DFT results

DFT-r2SCAN gives SrPdIn [Pnma] a resistivity ρ at 300 K of 25.0 micro-ohm cm. DFT-r2SCAN predicts that TiGa3 [No. 221] has a magnetic moment per atom of 0.00 μ_B/atom. HSE06 + spin-orbit coupling gives electrons in Li8N2Te [I41md] a S (600 K, doping 1e+18 cm⁻³) of -674 μV/K, a S (600 K, doping 1e+19 cm⁻³) of -476 μV/K, a S (600 K, doping 1e+20 cm⁻³) of -280 μV/K and a S (600 K, doping 1e+21 cm⁻³) of -104 μV/K. r2SCAN + spin-orbit coupling gives electrons in MgSnF6 [R-3] a S (600 K, doping 1e+18 cm⁻³) of -532 μV/K, a S (600 K, doping 1e+19 cm⁻³) of -335 μV/K, a S (600 K, doping 1e+20 cm⁻³) of -154 μV/K and a S (600 K, doping 1e+21 cm⁻³) of -42 μV/K. DFT-r2SCAN gives Co [No. 229] a maximum atomic magnetic moment μ_max of 2.03 Bohr magnetons, a saturation magnetization of 2.04 T, an absolute value of the spin polarization at EF of 71 % and a lowest energy among non-FM spin configurations, referenced to FM of 322 meV per magnetic atom. Experiment gives Co (Im-3m) an ordered moment of 1.7 μB (film, for Co). Experiment gives Co (bcc, Im-3m) a saturation magnetisation of 0.901 T (1.1 nm film on GaAs(001)). DFT (LDA) gives Cd substituting for Mg in MgPd4In3 [I4/mmm] (1 in 4) an average DOS within approximately ±0.4 eV of the Fermi level of 0.348 states/eV per atom. DFT-r2SCAN gives Sr2MnRh4Sb3 [No. 115] a resistivity × MFP, worst axis of 117 ×10⁻¹⁶ Ω m². DFT-r2SCAN gives MnFeAl2 [No. 139] (remark: metallic, and in good metals electrons carry most of the heat) a B/G of 1.69, a longitudinal speed of sound of 6.46 km/s, a speed of sound (transverse waves) of 3.71 km/s, an average acoustic velocity of 4.13 km/s, a Debye temperature of 517 K and a minimum lattice thermal conductivity κ_min of 1.4 W m-1 K-1. Boltzmann equation in PET-MAD, on a structure that the potential relaxed and DFT didn't predicts that TlInS2 [No. 166] (temperature: 300) has an average fractional linewidth Γ/ω at T = 300 K from the phonon BTE with an ML potential of 8.39 %. DFT-r2SCAN predicts that Fe4OF7 [No. 44] (remark: doubtful) has a max. atomic spin moment ms of 3.811 Bohr magnetons. r2SCAN+rVV10 gives Cs2SnSb [Pmc21] a Cs 5p orbital occupancy per atom of 6.0, a cesium 5p band centre (filled states only, valence band top at zero) of -10.48 eV, a Sn 5s orbital occupancy per atom of 1.7, a tin 5s band centre (filled states only, valence band top at zero) of -6.99 eV, a Sn 5p orbital occupancy per atom of 2.7 and a tin 5p band centre (filled states only, valence band top at zero) of -2.57 eV. DFT-r2SCAN gives AuSc4N3 [No. 194] a density ρ of 6.42 g/cm^3. r2SCAN+rVV10 fit to orders, Monte Carlo gives Cr2Te2S [No. 60] a Curie point from a fit to magnetic orderings of 322 K. DFT-PBEsol gives the In5As2Sb3(010) surface [No. 8] (slab thickness = 4.5 Å) a surface energy of 0.39 J m⁻². DFT-r2SCAN predicts that Mg2NiGe [No. 194] has a wavelength of the dip in reflectivity of 490 nm and a reflectivity at the dip of 49 %. DD-RSH-CAM predicts that an O interstitial in beta-SrAl2O4 [No. 173] (remark: further charges may be stable) has an ε(0/-1) − Ev of 4.15 eV, an Ec − ε(0/-1) of 4.04 eV, an ε(-1/-2) − Ev of 4.81 eV and an Ec − ε(-1/-2) of 3.37 eV.